Computed values

Experimentally, Li2MnF6 (P-3m1) has a volume of 10.44 Å³/atom (diffraction). When Li₂MnF₆ [P4₂/mnm] is calculated with PBE, the volume is 10.8 Å3/atom.
We ran r2SCAN on Zr2NiC2 [I4/mmm] and found that its volume is 13.1 Å3/atom.
When Ag (P63/mmc) is measured, the volume is 17.81 Å³/atom (diffraction). We ran r2SCAN on hcp Ag [P6₃/mmc] (hexagonal close-packed starting structure) and found that its volume is 17.3 Å3/atom.
When SrLa3Sb2 [P4/nmm] is calculated with PBE, the volume is 34.0 Å3/atom.
We ran r2SCAN on Ba3CaF8 [Pm-3m] and found that its volume is 18.1 Å3/atom.
We ran r²SCAN+D3 on ArCl₂ [Ibam] and found that its volume is 34.9 Å3/atom.
When BaMn₂SbP [I4mm] is calculated with r2SCAN, the volume is 24.6 Å3/atom.
We ran r2SCAN on AgAuF₆ [R3̄m] and found that its volume is 13.2 Å3/atom.
We ran PET-OMat-S (machine-learned potential) on NaLi₂Sb [Fm3̄m] and found that its volume is 19.9 Å3/atom.
We ran PBE on Mn₂FeCo [P4mm] and found that its volume is 11.4 Å3/atom.
In the lab, ZrNBr (Pmmn) shows a volume of 21.37 Å³/atom (diffraction). When FeOCl-type ZrNBr is calculated with r²SCAN+D4, the volume is 21.8 Å3/atom.
We ran PBE on WC-type CrC and found that its volume is 8.3 Å3/atom.
We ran r²SCAN+rVV10 on PbBi2O4 [Cmc21] and found that its volume is 17.7 Å3/atom.
Measurements on unstrained BPO4 (I-4) find a volume of 10.38 Å³/atom (diffraction). When cristobalite-like BPO₄ ((100) in-plane biaxial strain of +1%) is calculated with MACE-MPA-0+D3(BJ) (machine-learned potential), the volume is 10.8 Å3/atom.
We ran r²SCAN+rVV10 on CaCuAs [P63/mmc] and found that its volume is 19.6 Å3/atom.
When Ni2Al2Si3 [I4/mmm] is calculated with r2SCAN, the volume is 14.2 Å3/atom.
When KBeP [P63/mmc] is calculated with r2SCAN, the volume is 20.8 Å3/atom.
We ran HSE06 on CuScTe₂ [P3m1] and found that its volume is 26.3 Å3/atom.
We ran r²SCAN+rVV10 on TlLaOSe [R3̄m] and found that its volume is 24.9 Å3/atom.
We ran r²SCAN+rVV10 on KMnNi₃As₃ [Cmcm] and found that its volume is 16.6 Å3/atom.
We ran PBEsol on Y₃Al₂ [P4/mbm] and found that its volume is 25.5 Å3/atom.
When CaMg₂F₆ [P3̄1m] is calculated with r2SCAN, the volume is 12.5 Å3/atom.
When ScPd₂Al [P6₃/mmc] is calculated with r2SCAN, the volume is 17.0 Å3/atom.
When TmPd₂Si [Pnma] is calculated with r2SCAN, the volume is 17.0 Å3/atom.
When 2H-GeC ((0001) in-plane biaxial strain of +1%) is calculated with GFN1-xTB (tight binding), the volume is 12.6 Å3/atom.
When Dy₄Ni₃Ge₇P [Pmm2] is calculated with PBE, the volume is 18.4 Å3/atom.
When Ba₂AsBr [R3̄m] is calculated with PBE, the volume is 39.5 Å3/atom.
In experiments on Ca3PbO (Pm-3m), the volume is 22.77 Å³/atom (diffraction). When antiperovskite Ca₃PbO [Pm3̄m] is calculated with HSE06, the volume is 22.8 Å3/atom.
As measured, Li3Sb (Fm-3m) at ambient pressure has a volume of 17.64 Å³/atom (diffraction). When Li₃Sb [Fm3̄m] (at p = 1.5 GPa) is calculated with PBEsol, the volume is 16.4 Å3/atom.
When PdHg (P4/mmm) is measured, the volume is 16.91 Å³/atom (diffraction). When potarite (PdHg) is calculated with r2SCAN, the volume is 17.7 Å3/atom.
We ran r²SCAN+rVV10 on Tl2Sr2SnS4 [P-3m1] and found that its volume is 27.7 Å3/atom.
When Al₃Pb [Pm3̄m] is calculated with PBEsol, the volume is 20.7 Å3/atom.